Computed values

compound & symmetry & system & method & remark & result & observed \\
\hline
Mg2Co5SiB2 & P4/mbm & - & r²SCAN & - & net moment 0.00 μB per atom & - \\
zincblende MnO & - & - & r²SCAN & - & net moment 0.00 μB per atom & - \\
Co3 La2 O2 Se4 & No. 115 & double counting: following, kelvin: 600 & PBEsol+DMFT at 600 K & - & magnetic ions' share of the states at the poorer edge of the gap by DMFT, taken as 0 if there is no gap or a wide band sets it 52 % & - \\
merenskyite (PdTe2) & - & +2.4% biaxial strain in (0001), no Poisson relaxation & PBEsol & - & lowest optical phonon at the zone centre (negative if imaginary) 74.50 cm⁻¹; resistivity from phonons at 300 K (in the basal plane) 20.24 μΩ cm; resistivity from phonons at 300 K (along c) 25.40 μΩ cm; electron-phonon coupling constant λ 0.510; electrons' mean free path at 300 K 7.138 nm & unstrained PdTe2 (CdI2 type, P-3m1): resistivity 60 μΩ cm (ceramic, 300 K, electrical resistivity); unstrained PdTe2 (P-3m1): electron–phonon coupling constant 0.59 (polycrystal, by McMillan's formula, McMillan formula with mu* = 0.13); unstrained PdTe2 (layered transition metal dichalcogenide, P-3m1): resistivity 44 μΩ cm (single crystal, in the basal plane, 295 K, four-point resistivity) \\
Ba1 Hg1 Mg1 & No. 129 & - & PBEsol with the coupling to phonons & - & Sommerfeld coefficient γ 7.27 mJ/(mol K²) & - \\
Ir4 Os1 Rh6 & No. 12 & - & r²SCAN & - & density 17.12 g/cm³; energy above competing phases 15 meV/atom; cohesive energy 6.30 eV/atom; states at Fermi level 0.94 per eV per atom & - \\
Mo1 P8 & No. 12 & - & r²SCAN & - & energy of formation -0.18 eV per atom & - \\
half-Heusler HfNiSn & - & at 4 GPa & PBEsol & - & lowest optical phonon at the zone centre (negative if imaginary) 181.3 cm⁻¹; mean lattice thermal conductivity at 300 K 21.45 W/(m K); mean lattice thermal conductivity at 300 K with a single isotope of each element 22.28 W/(m K) & HfNiSn (F-43m) at ambient pressure: thermal conductivity 6.7 W/(m K) (300 K) \\
ordered In0.25Ga0.75Se & No. 156 & - & PBE+D3(BJ) & - & volume 25.6 Å³ per atom & - \\
CdBeTe2 & I-42d & - & r²SCAN & - & bulk modulus 49 GPa & - \\
C2 Cs2 Pd1 & No. 164 & - & PET-OMAD-S (machine-learned potential) & without LO-TO splitting & top optical phonon 1821 cm⁻¹ & highest zone-centre phonon 1841 cm⁻¹ (powder, Raman) \\
Ga3 Ni2 & No. 164 & - & PBEsol & - & volume 13.5 Å³ per atom & volume 13.89 Å³/atom (diffraction) \\
orthorhombic NaH2N & - & +1.5% uniaxial strain parallel to [001] & PBEsol & - & mean electron mass 0.43 electron masses & - \\
Br1 F3 Ti1 & No. 36 & - & rev-vdW-DF2 & - & net moment 0.00 μB per atom & - \\
Bi2 Sb4 Te9 & No. 12 & 2D sheet, layer count 1 & PBE+D3(BJ) & - & cleavage energy 0.45 J/m² & - \\
BaRu2Sb2 & I4/mmm & wavelength: 633, thickness: 10 & PBEsol & - & least plasma energy over polarisations 2.50 eV; ratio of the second-greatest to the greatest of the three principal plasma energies 0.67; reflectance at 633 nm 49 %; plasmonic quality −ε1/ε2 at 633 nm 0.00; lightness L* 74; redness a* 1 & - \\
Mo2 Ta1 Ti1 & No. 225 & - & EAM (force field) & - & lowest optical phonon at the zone centre (negative if imaginary) 151.0 cm⁻¹ & - \\
Co3 Ge2 Hf3 Si1 & No. 174 & - & RPBE & - & density of states within about 0.2 eV of the Fermi level 0.615 states/eV per atom; spin polarisation near the Fermi level 5.23 %; largest spin moment on one atom 0.232 μB & - \\
AlNb2O2(PO4)3 & P1 & - & r²SCAN & - & energy of formation -2.69 eV per atom & - \\
Zr2BS & P63/mmc & - & PBE & - & energy of formation -1.24 eV per atom & - \\
ordered W0.5Mo0.5Se1.5Te0.5 & No. 156 & -0.75% uniaxial strain parallel to [1-100] & PBE+D3(BJ) & without LO-TO splitting & top optical phonon 344 cm⁻¹ & - \\
Ge1 N2 Zn1 & No. 166 & under biaxial strain of -1.2% in the (0001) plane & PBE & without LO-TO splitting & top optical phonon 612 cm⁻¹ & unstrained Ge1 N2 Zn1 (Pna21): highest zone-centre phonon 785.9 cm⁻¹ (single crystal, polarized micro-Raman) \\
B1 Mg1 Na1 O3 & No. 12 & - & r²SCAN & - & energy of formation -2.62 eV per atom & - \\
Fe4 O7 Sr3 & No. 65 & - & r2SCAN+U & - & net moment 0.00 μB per atom & - \\
Ba1 Ca1 I1 N1 & No. 160 & - & r2SCAN+rVV10 & - & net moment 0.00 μB per atom & - \\
alpha′-Ag3In & - & - & r²SCAN & - & mean Fermi velocity 12.67 10⁵ m/s; Drude plasma energy (mean over directions) 8.577 eV; resistivity times mean free path, ρλ (mean over directions) 9.121 10⁻¹⁶ Ω m² & - \\
Na3VO4 & I-42m & - & r²SCAN & - & energy of formation -2.29 eV per atom & Na3VO4 (phase not stated): formation enthalpy -420 kcal/mol, or -2.28 eV/atom (298 K) \\
F1 Li1 & - & at 5 GPa & PBEsol & - & bulk modulus 95 GPa & F1 Li1 (Fm-3m) at ambient pressure: bulk modulus 70 GPa (300 K) \\
NiCu & P4/mmm & on the lattice of IrCu & PBE & - & density of states within about 0.2 eV of the Fermi level 1.511 states/eV per atom; mean Fermi velocity 2.307 10⁵ m/s; spin polarisation near the Fermi level -69.20 %; largest spin moment on one atom 0.430 μB & - \\
TiNi2Be & Fm-3m & - & r²SCAN & - & volume 11.1 Å³ per atom & - \\
Pd & - & - & EAM (force field) & - & volume 14.7 Å³ per atom & volume 14.75 Å³/atom (diffraction) \\
CaCeS2 & R-3m & - & PBE & - & energy of formation -2.04 eV per atom & - \\